{"compound": "Sc2AlC2", "space_group": "I4/mmm", "method": "PET-OMAD-S (machine-learned potential)", "lowest q = 0 optical phonon frequency ν_opt (minus sign if imaginary) [cm⁻¹]": 186.5}
{"compound": "CaSn3Se4", "space_group": "Pm-3m", "method": "PBEsol", "Voigt–Reuss–Hill shear modulus [GPa]": 29.57, "Hill-averaged Young's modulus [GPa]": 75.26, "elastic modulus C11 [GPa]": 137.7, "elastic modulus C12 [GPa]": 13.89, "elastic modulus C44 [GPa]": 17.13}
{"compound": "SrCdBiH", "space_group": "P3m1", "method": "r2SCAN", "formation enthalpy [eV/atom]": -0.55}
{"compound": "ZrTaCu2", "space_group": "P-6m2", "method": "EAM (force field)", "remark": "doubtful: it relaxed to a cell whose proportions differ from the given one's by over 8%", "lowest q = 0 optical phonon frequency ν_opt (minus sign if imaginary) [cm⁻¹]": 53.75}
{"compound": "wurtzite CdS", "space_group": "P6_3mc", "system": "under an applied pressure of 4.5 GPa", "method": "PBEsol", "elastic modulus C13 [GPa]": 68.21, "elastic modulus C33 [GPa]": 110.4, "elastic modulus C44 [GPa]": 11.59, "Voigt-Reuss-Hill Poisson ratio ν_VRH": 0.423, "longitudinal sound speed in the polycrystalline material [km s⁻¹]": 4.381, "transverse acoustic velocity v_T in polycrystalline form [km s⁻¹]": 1.596, "lab value": "CdS (P63mc) at ambient pressure: C13 = 47.3 GPa, longitudinal speed of sound = 4.5 km/s (300 K), transverse speed of sound = 1.8 km/s (300 K); CdS (greenockite, P63mc) at ambient pressure: C33 = 94.8 GPa (single crystal, 298 K, constant electric field); CdS (hexagonal, P63mc) at ambient pressure: Poisson's ratio = 0.38 (293 K, polycrystal average from single-crystal data); CdS (wurtzite, P63mc) at ambient pressure: C44 = 15 GPa (300 K)"}
{"compound": "2H-SiC", "space_group": "P63mc", "system": "+1.2% uniaxial strain along [0001]", "method": "Vashishta (force field)", "volume per atom [Å^3/atom]": 10.2, "lab value": "unstrained SiC (P63mc): volume = 10.34 Å³/atom (diffraction)"}
{"compound": "BeZnSeTe", "space_group": "P3m1", "method": "PBEsol", "formation enthalpy [eV/atom]": -0.52}
{"compound": "TiGeO4", "space_group": "P-42_1m", "method": "PBEsol", "mean electronic dielectric constant ε_∞": 6.204, "polarization-averaged long-wavelength refractive index": 2.491}